Simulation summary

TiP-type ZrAs (space group P63/mmc)
functional: DFT-r2SCAN
resistivity from phonons at 300 K (in the basal plane): 32.09 μΩ cm
resistivity from phonons at 300 K (along c): 53.24 μΩ cm
electron-phonon coupling constant λ: 0.250
electrons' mean free path at 300 K: 7.659 nm
observed: resistivity 393 μΩ cm (powder, 300 K, four-lead)